- C$_{24}$H$_{40}$O$_2$ (space group P-1): r2SCAN+rVV10 compression modulus 12 GPa
- Hf$_2$Nb$_3$Ru (space group P6$_3$/mmc): r2SCAN meta-GGA G-modulus 65.2 GPa, modulus of elasticity 174 GPa, Poisson coefficient 0.33, crystallographic density D$_x$ 10.8 g/cc, B 172 GPa, universal anisotropic index 0.03
- Co2TaAl (space group Fm-3m): r2SCAN meta-GGA E$_{form}$ of the lowest-energy stoichiometric antisite pair 1.81 eV
- MgWO$_4$ (space group C2/m): r2SCAN+U average volume per atom 12.7 Å³/atom; vs experiment: MgWO4 (P2/c): volume 11.00 Å³/atom (diffraction)
- ZrAuIn (10-10) (space group P-62m), 6.2 Å thick film: HSE06 hybrid DFT work function 3.98 eV
- CaPdGa2Ge (space group I4mm): r2SCAN-L average volume per atom 19.2 Å³/atom
- Pm$_2$O$_3$ (space group P-3m1), holes in the valence band: r2SCAN + SOC maximum PF/τ at 300 K 22 ×10¹⁰ W/(m K² s), maximum PF/τ at 600 K 49 ×10¹⁰ W/(m K² s), maximum PF/τ at 900 K 62 ×10¹⁰ W/(m K² s)
- CdPdF$_6$ (space group R-3), antisite Pd on the Cd sublattice: r2SCAN with HSE06 band edges (remark: further charges may be stable) number of unpaired electrons in the +2 charge state 0.00, number of unpaired electrons in the +1 charge state 1, number of unpaired electrons in the 0 charge state 2
- Sm$_2$CoGa$_8$ (space group P4/mmm): r2SCAN meta-GGA heat of formation -0.48 eV per atom
- Ba$_5$Re$_3$O$_{15}$Cl (space group P6$_3$cm): r2SCAN meta-GGA elastic stiffness constant C$_{11}$ 94.5 GPa, elastic stiffness constant C$_{12}$ 41.2 GPa, elastic stiffness constant C$_{13}$ 40.9 GPa, elastic stiffness constant C$_{33}$ 86.3 GPa, elastic stiffness constant C$_{44}$ 21.7 GPa
- La$_4$Y$_3$In$_4$ (space group Immm): r2SCAN meta-GGA L* 80, a* 0.00, b* 2, metric chroma C*$_{ab}$ 2
- 3R-NbS$_2$: r2SCAN+rVV10 magnetic moment 0.00 Bohr magnetons per atom
- Ag$_2$InGaO$_4$ (space group P-3m1), substitutional Si on the Ga site: r2SCAN with HSE06 band edges ε(+/0) − E$_v$ 1.70 eV, E$_c$ − ε(+/0) 0.05 eV
- MgV$_4$O$_{10}$ (space group P-1): r2SCAN+U T$_{CW}$ 26 K
- niobium pentoxide (100) [C2/c] with a zinc sulfide (110) [F-43m] overlayer: r2SCAN+rVV10 with HSE06 band edges valence band offset (film relative to the substrate) 2.21 eV, conduction band offset (film relative to the substrate) 1.51 eV
- Sc4Pt5 (space group P63/mcm): r2SCAN meta-GGA orbital-resolved DOS at E$_F$ for Sc 3d (eV⁻¹ per Sc atom) 0.52, orbital-resolved DOS at E$_F$ for Pt 5d (eV⁻¹ per Pt atom) 0.14
- Pnma Ni3B(001) on I4/mmm Ba2ZrS4(001): r2SCAN+rVV10 shortest film–substrate distance 2.13 Å, interfacial dipole 2.26 eV
- Ca$_2$PdSn$_6$ (space group Amm2): r2SCAN meta-GGA heat of formation -0.44 eV per atom
- O3-NaCoO$_2$ (space group R-3m), ε_[1-100] = -0.5%, uniaxial: GGA-PBEsol lowest q = 0 optical phonon frequency ν$_{opt}$ (minus sign if imaginary) 198.5 cm⁻¹
- Zn2(BO3)(OH) (space group P21), (001) surface, ending in H over O, from the bulk band edges: HSE06 hybrid DFT valence band maximum below the vacuum level 7.98 eV
- Ag$_3$Zn$_2$Ga (space group Cmcm): r2SCAN meta-GGA closest Zn–Zn contact distance 2.51 Å, minimum silver–zinc bond distance d$_{min}$ 2.71 Å, minimum zinc–gallium bond distance d$_{min}$ 2.75 Å, minimum silver–gallium bond distance d$_{min}$ 2.77 Å
- Y5O7 (space group C2/m): GGA-PBEsol density of states N(E) averaged over approximately E$_F$ ± 0.4 eV 0.126 states/eV per atom
- BaBiO2(NO3) (space group Cm): r2SCAN shifted to the HSE06 gap absorption threshold for vertical transitions at α = 1 μm⁻¹ 3.52 eV, theoretical absorption onset energy minus bandgap 0.16 eV, absorption threshold for vertical transitions at α = 10 μm⁻¹ 5.21 eV, α$_{direct}$ at λ = 589 nm 0.00 per μm, ideal solar conversion efficiency of a 0.5 micron thick PV cell without phonon-assisted absorption 1.0 %
- BaCoSeSO$_8$ (space group Cm): TM largest atomic spin magnetic moment 2.669 μ_B, median optical transition energy 10.11 eV